Calculated properties

| Formula | Space group | Theory | Remark | Result | expt. |
|---|---|---|---|---|---|
| orthorhombic Mn₂CoPo₃ | Cmc2₁ | DFT-r2SCAN | - | site magnetic moment (max.) 4.39 μB; magnetisation μ0M 0.00 T; magnitude of the spin polarisation P at the Fermi energy 0.00 % | - |
| triclinic barium zirconium niobium selenide (BaZrNbSe₅) | P1̄ | DFT-r2SCAN | the magnetic order is undecided | site magnetic moment (max.) 0.50 μB; magnetisation μ0M 0.01 T; magnitude of the spin polarisation P at the Fermi energy 31 %; energy by which FM order is favored over the best competing order 0.0 meV per magnetic atom | - |
| Ba2Ir3O8 | P-1 | DFT-r2SCAN | - | site magnetic moment (max.) 0.46 μB; magnetisation μ0M 0.18 T | - |
| tetragonal calcium manganese oxide (CaMn₃O₄) | I4̄2m | DFT-r2SCAN | - | site magnetic moment (max.) 3.85 μB; magnetisation μ0M 0.00 T; energy by which FM order is favored over the best competing order -203 meV per magnetic atom | - |
| orthorhombic zirconium telluride (Zr₉Te₈) | Imm2 | DFT-r2SCAN | - | site magnetic moment (max.) 0.55 μB; magnetisation μ0M 0.00 T; magnitude of the spin polarisation P at the Fermi energy 0.00 %; energy by which FM order is favored over the best competing order -40 meV per magnetic atom | - |
| CaIr5 | P6/mmm | DFT-r2SCAN | - | site magnetic moment (max.) 0.16 μB; magnetisation μ0M 0.06 T; magnitude of the spin polarisation P at the Fermi energy 9 % | - |
| NaGd4S5 | I4/m | DFT-r2SCAN | - | site magnetic moment (max.) 7.02 μB; magnetisation μ0M 0.00 T; magnitude of the spin polarisation P at the Fermi energy 0.00 %; energy by which FM order is favored over the best competing order -35 meV per magnetic atom | - |
| monoclinic niobium technetium oxide (Nb₄Tc₂O₁₅) | C2/c | DFT-r2SCAN | - | site magnetic moment (max.) 0.57 μB; magnetisation μ0M 0.00 T; energy by which FM order is favored over the best competing order -28 meV per magnetic atom | - |
| monoclinic vanadium oxide (V₃O₄) | P2/c | DFT-r2SCAN | - | site magnetic moment (max.) 1.71 μB; magnetisation μ0M 0.00 T; energy by which FM order is favored over the best competing order -152 meV per magnetic atom | - |
| rhombohedral cobalt scandium aluminum oxide (Co₂ScAl₃O₈) | R3̄m | r2SCAN+U | - | site magnetic moment (max.) 2.51 μB; magnetisation μ0M 0.00 T; energy by which FM order is favored over the best competing order -9 meV per magnetic atom | - |
| orthorhombic lanthanum nickel rhodium boride (LaNi₂Rh₅B₂) | Cmmm | DFT-PBEsol | the magnetic order is undecided | site magnetic moment (max.) 0.45 μB; magnetisation μ0M 0.00 T; magnitude of the spin polarisation P at the Fermi energy 0.00 %; energy by which FM order is favored over the best competing order -1 meV per magnetic atom | - |
| orthorhombic potassium iron oxide (KFeO₂) | Immm | r2SCAN+U | - | site magnetic moment (max.) 3.69 μB; magnetisation μ0M 0.00 T; energy by which FM order is favored over the best competing order -176 meV per magnetic atom | KFeO2 (Pbca): ordered moment = 3.91 μB (for Fe, neutron powder diffraction) |